First-principles data

* Ca2AgIn8 (P4/mmm, tetragonal): r2SCAN rigidity modulus 19.7 GPa, Young's modulus E 51.6 GPa, Poisson's ratio 0.31, ρ 6.60 g cm⁻³, bulk modulus 45.5 GPa, universal anisotropy index A^U 0.25
* RbKSc2S4 (P-6m2): r2SCAN shifted to the HSE06 gap refractive index n (λ → ∞) 2.24, high-frequency dielectric constant ε∞ 5.03, 589 nm refractive index 2.37, long-wavelength Δn 0.126, optical birefringence at 589 nm 0.168, Abbe coefficient 13
* Ca2MgAg2 (P4/mbm, tetragonal): r2SCAN absorptive part of the interband relative permittivity at 0.5 eV 59, absorptive part of the interband relative permittivity at 0.75 eV 45, absorptive part of the interband relative permittivity at 1 eV 38, absorptive part of the interband relative permittivity at 1.25 eV 20, absorptive part of the interband relative permittivity at 1.5 eV 12, absorptive part of the interband relative permittivity at 2 eV 5.4
* AuInAl (P4/nmm, tetragonal): r2SCAN L* 75, a* 2, CIELAB b* -15, C* (CIELAB color) 15
* BaZrN2 (P4/nmm, tetragonal), under an applied pressure of 8 GPa: PBEsol computed direct gap Eg,dir 0.833 eV; vs experiment: BaZrN2 (P4/nmm) at ambient pressure: smallest direct gap = 1.99 eV (298 K, diffuse reflectance)
* Ta2MoS5Se, neutral Ta vacancy in a sheet, 36-atom cell: r2SCAN (remark: doubtful) IP 5.93 eV
* α-Al2O3 (R-3c, rhombohedral), Zr_Al–Ca_Al pair: PBE0 charge-state transition level (1+/2+) referenced to the VBM 0.70 eV, charge-state transition level (0/1+) referenced to the VBM 1.06 eV, charge-state transition level (1-/0) referenced to the VBM 6.96 eV, charge-state transition level (2-/1-) referenced to the VBM 8.17 eV
* hexagonal HoMnO3 (P6_3cm, hexagonal): RPBE (remark: 4f moments left out) local spin moment on Mn 3.11 μ_B; vs experiment: ordered moment = 3.5 μB (hexagonal YMnO3 type, for Mn, neutron diffraction)
* Ca8Y (I4/mmm, tetragonal), (001) surface, 8.2 Å thick film: PBEsol electronic DOS in a window of about ±0.2 eV centered on the Fermi energy 1.528 states/eV per atom
* SrCaSi (Pnma, orthorhombic), Li_Sr: HSE06 charge-state transition level (1-/0) referenced to the VBM 0.01 eV, charge-state transition level (1-/0) under the CBM 0.84 eV
* CdP2O6 (C2/c, monoclinic): r2SCAN static k value 6.1
* Cs3K2OsO6 (C2/m, monoclinic): HSE06 computed E_gap 1.05 eV
* ThGe (Fm-3m): r2SCAN mean Th Bader volume 24.9 Å³, mean Ge Bader volume 31.7 Å³
* Mn2CrF6 (P4_2/mnm, tetragonal): r2SCAN+U distance to the convex hull 25 meV per atom, ρ 3.92 g cm⁻³
* InCl (Cmcm, orthorhombic): r2SCAN+rVV10 computed E_gap 1.11 eV
* CH3EuO7S (P41): HSE06 computed direct gap Eg^dir 2.83 eV
* Ca2Hf3O8 (C2/m, monoclinic), [100], [010] shear strain component = +1.5%: r2SCAN+D3(BJ) average high-frequency dielectric constant 3.600, zero-frequency electronic refractive index (directional average) 1.897
* SrNiTeO6 (P312, trigonal): SevenNet-0+D3(BJ) (machine-learned potential) lowest zone-center optical phonon frequency (negative if imaginary) 91.24 cm^-1
* Ca2CN2Cl2 (C2/m, monoclinic): r2SCAN electron effective mass m* 1.35 mₑ
* YPd2F8 (C2/m): r2SCAN mean Y Bader volume 12.6 Å³, mean Pd Bader volume 14.0 Å³, mean F Bader volume 14.9 Å³
* Y3SiN2 (P63/mmc): r2SCAN+rVV10 B0 129 GPa
* Y6Ga2S (P2_1/c, monoclinic): r2SCAN occupation n_4d per Y atom 2.0, occupied Y 4d band center relative to the Fermi level -1.63 eV, occupation n_4s per Ga atom 1.2, occupied Ga 4s band center relative to the Fermi level -6.16 eV, occupation n_4p per Ga atom 2.7, occupied Ga 4p band center relative to the Fermi level -1.45 eV
* ScAlN2 (P4/nmm, tetragonal), under an applied pressure of 4.5 GPa: HSE06 cell length a 3.053 angstrom, unit-cell parameter c 8.379 angstrom, ρ 4.249 g cm⁻³, average nearest-neighbor distance ⟨dNN⟩ 1.996 angstrom, shortest Al–neighbor distance in the first coordination shell 1.914 angstrom, distance from aluminum to the furthest atom in its first coordination sphere 2.160 angstrom
* HfSiCSn (P3m1, trigonal): PBEsol formation energy from the elements 0.50 eV atom⁻¹